DFT results

1. As2BaSb in C2/m: DFT-PBEsol lowest optical phonon at the zone centre (negative if imaginary) 28.55 cm⁻¹, mean linear thermal expansion coefficient at 300 K 14.93 10⁻⁶/K, mean Grüneisen parameter at 300 K 1.140, heat capacity at constant pressure at 300 K 98.20 J/(mol K), entropy at 298.15 K 178.40 J/(mol K)
2. InNZr2 in R-3m: PET-OMAD-S (machine-learned potential) lowest optical phonon at the zone centre (negative if imaginary) 85.22 cm⁻¹, mean linear thermal expansion coefficient at 300 K 7.864 10⁻⁶/K, mean Grüneisen parameter at 300 K 1.412, heat capacity at constant pressure at 300 K 87.84 J/(mol K), entropy at 298.15 K 111.24 J/(mol K)
3. hcp K in P63/mmc: DFT-r2SCAN lowest optical phonon at the zone centre (negative if imaginary) 29.47 cm⁻¹, mean linear thermal expansion coefficient at 300 K 51.41 10⁻⁶/K, thermal expansion coefficient across the c axis at 300 K 42.75 10⁻⁶/K, thermal expansion coefficient along the c axis at 300 K 68.75 10⁻⁶/K, mean Grüneisen parameter at 300 K 0.983, heat capacity at constant pressure at 300 K 26.47 J/(mol K); vs lab value: K (Im-3m): linear thermal expansion coefficient 83 10⁻⁶/K (295 K), linear thermal expansion coefficient 83 10⁻⁶/K (at STP), heat capacity 29.3 J/(mol K) (298 K); K (bcc, Im-3m): linear thermal expansion coefficient 83 10⁻⁶/K (293 K), Grüneisen parameter 1.34
4. LaSeF in P-6m2: DFT-PBEsol lowest optical phonon at the zone centre (negative if imaginary) 128.3 cm⁻¹, mean linear thermal expansion coefficient at 300 K 11.85 10⁻⁶/K, thermal expansion coefficient across the c axis at 300 K 10.32 10⁻⁶/K, thermal expansion coefficient along the c axis at 300 K 14.90 10⁻⁶/K, mean Grüneisen parameter at 300 K 1.638, heat capacity at constant pressure at 300 K 71.04 J/(mol K)
5. As3Y2Zr in I4/mmm: DFT-PBEsol lowest optical phonon at the zone centre (negative if imaginary) 81.24 cm⁻¹, mean linear thermal expansion coefficient at 300 K 9.719 10⁻⁶/K, mean Grüneisen parameter at 300 K 1.579, heat capacity at constant pressure at 300 K 145.14 J/(mol K), entropy at 298.15 K 206.16 J/(mol K)
6. VRhGe in F-43m: DFT-r2SCAN lowest optical phonon at the zone centre (negative if imaginary) 220.4 cm⁻¹, mean linear thermal expansion coefficient at 300 K 6.549 10⁻⁶/K, mean Grüneisen parameter at 300 K 1.541, heat capacity at constant pressure at 300 K 69.06 J/(mol K), entropy at 298.15 K 82.77 J/(mol K)
7. GeHfS in P4/nmm: PET-OMAD-S (machine-learned potential) lowest optical phonon at the zone centre (negative if imaginary) 90.26 cm⁻¹, mean linear thermal expansion coefficient at 300 K 9.143 10⁻⁶/K, thermal expansion coefficient across the c axis at 300 K 9.065 10⁻⁶/K, thermal expansion coefficient along the c axis at 300 K 9.299 10⁻⁶/K, mean Grüneisen parameter at 300 K 1.597, heat capacity at constant pressure at 300 K 70.05 J/(mol K)
8. C2NiY in Amm2: DFT-PBEsol lowest optical phonon at the zone centre (negative if imaginary) 199.8 cm⁻¹, mean linear thermal expansion coefficient at 300 K 7.627 10⁻⁶/K, mean Grüneisen parameter at 300 K 1.377, heat capacity at constant pressure at 300 K 76.24 J/(mol K), entropy at 298.15 K 77.40 J/(mol K)
9. Ca4SSe3 in P4/mmm: DFT-r2SCAN lowest optical phonon at the zone centre (negative if imaginary) 67.33 cm⁻¹, mean linear thermal expansion coefficient at 300 K 13.92 10⁻⁶/K, thermal expansion coefficient across the c axis at 300 K 14.70 10⁻⁶/K, thermal expansion coefficient along the c axis at 300 K 12.36 10⁻⁶/K, mean Grüneisen parameter at 300 K 1.464, heat capacity at constant pressure at 300 K 192.24 J/(mol K)
10. AlLa2Mg in Fm-3m: DFT-r2SCAN lowest optical phonon at the zone centre (negative if imaginary) 121.0 cm⁻¹, mean linear thermal expansion coefficient at 300 K 9.858 10⁻⁶/K, mean Grüneisen parameter at 300 K 0.889, heat capacity at constant pressure at 300 K 98.56 J/(mol K), entropy at 298.15 K 163.12 J/(mol K)
11. LaScSi in I4/mmm: DFT-r2SCAN lowest optical phonon at the zone centre (negative if imaginary) 79.90 cm⁻¹, mean linear thermal expansion coefficient at 300 K 11.95 10⁻⁶/K, mean Grüneisen parameter at 300 K 1.435, heat capacity at constant pressure at 300 K 74.19 J/(mol K), entropy at 298.15 K 108.39 J/(mol K)
12. AsIn2Sb in Pmm2: DFT-r2SCAN lowest optical phonon at the zone centre (negative if imaginary) 34.61 cm⁻¹, mean linear thermal expansion coefficient at 300 K 5.312 10⁻⁶/K, mean Grüneisen parameter at 300 K 0.627, heat capacity at constant pressure at 300 K 96.24 J/(mol K), entropy at 298.15 K 166.20 J/(mol K)